1. CoOs4Ir4 (space group I4/mmm): PBE average volume per atom 14.0 Å³/atom
2. L12 PdCu3 (space group Pm-3m): PBEsol average volume per atom 12.2 Å³/atom; vs observed: volume = 12.56 Å³/atom (diffraction)
3. BaAgFe4O8 (space group C2/m): r2SCAN+U average volume per atom 13.7 Å³/atom
4. hcp Ti, -3.6% biaxial strain in the (0001) plane: GFN1-xTB (tight binding) average volume per atom 17.6 Å³/atom; vs observed: unstrained Ti (P63/mmc): volume = 17.66 Å³/atom (diffraction)